{"formula": "C₇H₇IO₃", "sg": "P2₁/c", "xc": "r2SCAN+rVV10", "C–H nearest-neighbor distance [angstrom]": 1.08, "C–O nearest-neighbor distance [angstrom]": 1.21, "C–I nearest-neighbor distance [angstrom]": 2.16}
{"formula": "orthorhombic Cu₂ZnGeS₄", "case": "electrons in the conduction band", "xc": "HSE06 with spin–orbit coupling", "thermoelectric power at 900 K and a carrier density of 1e+18 cm⁻³ [uV/K]": -511, "thermoelectric power at 900 K and a carrier density of 1e+19 cm⁻³ [uV/K]": -321, "thermoelectric power at 900 K and a carrier density of 1e+20 cm⁻³ [uV/K]": -183, "thermoelectric power at 900 K and a carrier density of 1e+21 cm⁻³ [uV/K]": -102}
{"formula": "ordered Mg₀.₇₅Cd₀.₂₅Te", "sg": "P-43m", "case": "antisite Cd on the Te sublattice (CdTe)", "xc": "HSE06", "remark": "further charges may be stable", "(2+/4+) thermodynamic transition level above the valence band edge [eV]": 0.07, "(2+/4+) thermodynamic transition level below the conduction band edge [eV]": 2.69, "(+/2+) thermodynamic transition level above the valence band edge [eV]": 1.59, "(+/2+) thermodynamic transition level below the conduction band edge [eV]": 1.17, "(0/+) thermodynamic transition level above the valence band edge [eV]": 1.62, "(0/+) thermodynamic transition level below the conduction band edge [eV]": 1.14}
{"formula": "Ba₃Sr₂Al₅Sn", "sg": "P-6m2", "xc": "HSE03", "remark": "doubtful", "density of states N(E) averaged over approximately E_F ± 0.4 eV [states/eV per atom]": 0.347}
{"formula": "Rb₃CdPb₄", "sg": "Pmmn", "xc": "r2SCAN", "mean atoms-in-molecules (AIM) charge on Rb [e]": 0.74, "mean atoms-in-molecules (AIM) charge on Cd [e]": -0.19, "mean atoms-in-molecules (AIM) charge on Pb [e]": -0.50}
{"formula": "ScCoAl4", "sg": "Pmma", "xc": "r2SCAN", "Co–Al nearest-neighbor distance [angstrom]": 2.28, "Sc–Co nearest-neighbor distance [angstrom]": 2.67}
{"formula": "CaLaNi2Ge4", "sg": "Amm2", "xc": "r2SCAN", "position of the reflectivity dip [nm]": 440, "reflectance at the local minimum of the reflection spectrum [%]": 40}
{"formula": "V₂Rh₃Si", "sg": "Cmmm", "xc": "r2SCAN", "mean atomic volume [A^3/atom]": 13.3}
{"formula": "ScMn4P2", "sg": "P42/mnm", "xc": "r2SCAN", "resistivity–mean free path product along the worst axis [×10⁻¹⁶ Ω m²]": 37.5}
{"formula": "a-Al₀.₇₄Si₀.₂₆O₀.₇₆N₀.₅₈", "xc": "r2SCAN+rVV10", "remark": "a learned potential made the glass; this method failed its lab check; its conductivities tend to be low", "κ_AF at 600 K [W m⁻¹ K⁻¹]": 1.72}
{"formula": "FeVSi₂O₆", "sg": "C2/c", "xc": "r2SCAN+U", "total magnetic moment per atom [μB per atom]": 0.00}
{"formula": "K₂CrO₄", "sg": "Pnma", "case": "(100) surface, outermost layer KO, subsurface K, from the bulk band edges", "xc": "HSE06", "surface IP [eV]": 6.67}
{"formula": "V₆GaGe", "sg": "Pm-3", "xc": "r2SCAN", "N(E_F) [per eV per atom]": 1.18}
{"formula": "LaPt₂GaAl", "sg": "P4/nmm", "xc": "r2SCAN", "computed bandgap [eV]": 0.00}
{"formula": "HfSe₃", "sg": "P2₁/m", "xc": "r2SCAN and r2SCAN+rVV10", "static ε_r": 12.6}
{"formula": "Cu₂O₃", "sg": "Fdd2", "xc": "r2SCAN", "elastic stiffness constant C11 [GPa]": 270, "elastic stiffness constant C12 [GPa]": 81.3, "elastic stiffness constant C13 [GPa]": 80.0, "elastic stiffness constant C22 [GPa]": 277, "elastic stiffness constant C23 [GPa]": 125, "elastic stiffness constant C33 [GPa]": 106}
{"formula": "PuGe₂", "sg": "P6/mmm", "xc": "HSE06", "remark": "not the ground state; doubtful: the cell isn't fully relaxed", "mean atomic volume [A^3/atom]": 22.0, "observed": "PuGe2 (I41/amd): volume 19.36 Å³/atom (diffraction)"}
{"formula": "Cu₄Au₃Al", "sg": "Immm", "xc": "r2SCAN", "Cu–Cu nearest-neighbor distance [angstrom]": 2.53, "Cu–Au nearest-neighbor distance [angstrom]": 2.64, "Au–Al nearest-neighbor distance [angstrom]": 2.69}
{"formula": "CdAlAsSe", "sg": "Pmn2₁", "case": "light: lamp, lifetime: 1, gap: HSE06, bands: semilocal", "xc": "HSE06, with r2SCAN's spin-orbit correction", "computed energy gap of the cell's light-absorbing material [eV]": 1.90}
{"formula": "Nb4BBi2", "sg": "I4/m", "xc": "r2SCAN", "plasma frequency ω_p [eV]": 2.70, "RMS Fermi velocity [×10⁵ m/s]": 4.16, "bulk resistivity × electron mean free path [×10⁻¹⁶ Ω m²]": 29.0, "minimum plasma frequency [eV]": 2.51, "maximum plasma energy ħω_p [eV]": 3.05, "resistivity × MFP along the best axis [×10⁻¹⁶ Ω m²]": 23.7}
{"formula": "tetragonal rutile SnO₂", "case": "complex of Sn-site In and O-site N (InSn–NO)", "xc": "HSE06", "remark": "In_Sn–N_O(+4) may not be converged", "(3+/4+) thermodynamic transition level above the valence band edge [eV]": 1.18, "(3+/4+) thermodynamic transition level below the conduction band edge [eV]": 1.66}
{"formula": "AgTeSe₃", "sg": "C2/m", "xc": "r2SCAN with spin–orbit coupling", "remark": "The undoped crystal's own electrons and holes change the coefficient by 10 μV/K or more up to 10²⁰ per cm³ at 300 K, up to 10²⁰ at 600 K and up to 10²¹ at 900 K, and the second set's often at heavier doping and lower temperature too. Those values, of which some even have their sign reversed, hang on the overlap, and on giving electrons and holes the same relaxation time. r2SCAN can close a real gap. HSE06 gives these bands a gap of 0.16 eV", "σ/τ (undoped, best-conducting axis, 300 K) [×10¹⁸ per Ω m s]": 14, "σ/τ (undoped, best-conducting axis, 600 K) [×10¹⁸ per Ω m s]": 24, "σ/τ (undoped, best-conducting axis, 900 K) [×10¹⁸ per Ω m s]": 34, "undoped σ/τ along the second-best conducting axis at 300 K [×10¹⁸ per Ω m s]": 6.1, "undoped σ/τ along the second-best conducting axis at 600 K [×10¹⁸ per Ω m s]": 9.8, "undoped σ/τ along the second-best conducting axis at 900 K [×10¹⁸ per Ω m s]": 12}
{"formula": "L12 ZrPt3", "sg": "Pm-3m", "case": "-0.75% biaxial strain in the (001) plane", "xc": "LDA", "lowest optical phonon frequency at Γ (imaginary shown as negative) [cm^-1]": 122.1}
{"formula": "Sc₆AuZn₃", "sg": "P2₁/m", "xc": "r2SCAN", "formation energy per atom [eV atom⁻¹]": -0.40}